DFT results

| formula | symmetry | case | theory | mean linear thermal expansion coefficient at 300 K [10⁻⁶/K] | mean Grüneisen parameter at 300 K | heat capacity at constant pressure at 300 K [J/(mol K)] | entropy at 298.15 K [J/(mol K)] | observed |
|---|---|---|---|---|---|---|---|---|
| osbornite (titanium nitride) (TiN) | - | - | PBEsol | 6.749 | 1.845 | 37.42 | 29.96 | linear thermal expansion coefficient = 9.5 10⁻⁶/K (sodium chloride structure), heat capacity = 37.1 J/(mol K) (298 K), standard entropy = 30 J/(mol K) (cubic, 298 K) |
| IrPd | P4/mmm | - | PET-OMAD-S (machine-learned potential) | 10.26 | 3.055 | 48.92 | 69.70 | - |
| Mg4TlAg3 | Im-3m | - | PBEsol | 24.12 | 2.193 | 201.36 | 327.12 | - |
| rock salt sodium bromide (NaBr) | Fm-3m, No. 225 | at 6 GPa | PBE | 18.35 | 1.410 | 48.76 | 74.46 | NaBr (B1, Fm-3m) at ambient pressure: standard entropy = 86.82 J/(mol K) (298 K); NaBr (Fm-3m) at ambient pressure: linear thermal expansion coefficient = 42 10⁻⁶/K (300 K), Grüneisen parameter = 1.56 (298.15 K, thermodynamic), heat capacity = 51.38 J/(mol K) (298 K) |
| AlB2-type hafnium diboride (HfB2) | - | - | PET-OMAD-S (machine-learned potential) | 4.811 | 1.135 | 50.61 | 45.93 | linear thermal expansion coefficient = 6.3 10⁻⁶/K (300 to 1300 K), heat capacity = 11.89 cal/(mol K) (293 K), standard entropy = 42.9 J/(mol K) (hexagonal, 298 K) |
| alpha-tantalum (Ta) | - | - | PBEsol | 6.664 | 1.773 | 25.43 | 41.25 | linear thermal expansion coefficient = 6.6 10⁻⁶/K (fibre), Grüneisen parameter = 1.75 (bcc), heat capacity = 25.17 J/(mol K) (bcc, 273 K), standard entropy = 41.472 J/(mol K) (bcc, 298 K) |
| chernovite (yttrium arsenate) (YAsO4) | - | - | PET-OMAD-S (machine-learned potential) | 3.955 | 0.656 | 112.08 | 115.62 | heat capacity = 120.75 J/(mol K) (single crystal, 298.15 K) |
| Al2PN | P-4m2, No. 115 | - | PBEsol | 3.770 | 0.658 | 76.12 | 67.68 | - |
| TiNbC2 | P4/mmm, No. 123 | - | PBEsol | 5.470 | 1.712 | 72.28 | 58.48 | - |
| L12 AgPd3 | - | - | PET-OMAD-S (machine-learned potential) | 13.75 | 2.468 | 98.48 | 144.20 | - |
| CsCl-type ruthenium monosilicide (RuSi) | - | - | PET-OMAD-S (machine-learned potential) | 9.692 | 2.422 | 45.36 | 50.34 | - |
| rock-salt SrO | Fm-3m | - | LDA | 11.23 | 1.553 | 45.28 | 53.04 | linear thermal expansion coefficient = 13.7 10⁻⁶/K (295 K, compiled room-temperature measurements), Grüneisen parameter = 1.74, heat capacity = 45 J/(mol K) (298.15 K, evaluated compilation), standard entropy = 54.4 J/(mol K) (298.15 K, evaluated compilation) |